* Ba2Se3S (P1, No. 1): PBEsol formation energy per atom -1.43 eV/atom
* Sr3W2O9 (C2/c, No. 15), hole carriers: HSE06+SOC maximum PF/τ at room temperature 13 ×10¹⁰ W/(m K² s), maximum PF/τ at 600 K 19 ×10¹⁰ W/(m K² s), maximum PF/τ at 900 K 22 ×10¹⁰ W/(m K² s)
* MoMn2P12 (C2/c), at 600 K: r2SCAN median mean free path of heat-carrying phonons 42 nm, median group velocity of heat-carrying phonons 4.8 km/s, median relaxation time of heat-carrying phonons 8.8 ps
* Sc4TiIn5 (P4/mmm), (110) surface, 8.8 Å film: PBEsol surface energy per unit area 1.16 J/m2
* SrSF (Cmce, No. 64), calculated at 300 K: r2SCAN frequency below which phonons contribute 50% of κL 55 cm⁻¹, frequency below which phonons contribute 90% of κL 156 cm⁻¹
* Ca3ZnO (Pm-3m, No. 221): r2SCAN formation energy per atom -1.33 eV/atom
* Nb5Fe (P4/mmm): r2SCAN magnetic moment per atom 0.00 μ_B/atom
* La6PtTe2 (P-62m): r2SCAN+rVV10 formation energy per atom -1.10 eV/atom
* Ca2SSe (R-3m): DD-RSH-CAM calculated bandgap energy 3.69 eV
* Ag2GeS3 (Cc), holes: r2SCAN+SOC (remark: The undoped crystal's own electrons and holes change the coefficient by 10 μV/K or more up to 10¹⁹ per cm³ at 900 K, and the second set's often at heavier doping and lower temperature too. Those values, of which some even have their sign reversed, hang on the gap, and on giving electrons and holes the same relaxation time. r2SCAN usually makes a gap too narrow. HSE06 gives these bands a gap of 1.54 eV) absolute Seebeck coefficient S(T = 300 K) at doping level N = 1e+18 cm⁻³ 640 μV/K, absolute Seebeck coefficient S(T = 300 K) at doping level N = 1e+19 cm⁻³ 444 μV/K, absolute Seebeck coefficient S(T = 300 K) at doping level N = 1e+20 cm⁻³ 258 μV/K, absolute Seebeck coefficient S(T = 300 K) at doping level N = 1e+21 cm⁻³ 94 μV/K
* PtAu5 (Cmmm, No. 65): r2SCAN average volume of platinum atoms by Bader partitioning 17.3 Å3, average volume of gold atoms by Bader partitioning 17.3 Å3
* bcc tungsten: GFN1-xTB (tight binding) volume 17.1 Å³ per atom; vs experimental value: volume = 15.85 Å³/atom (298 K, diffraction)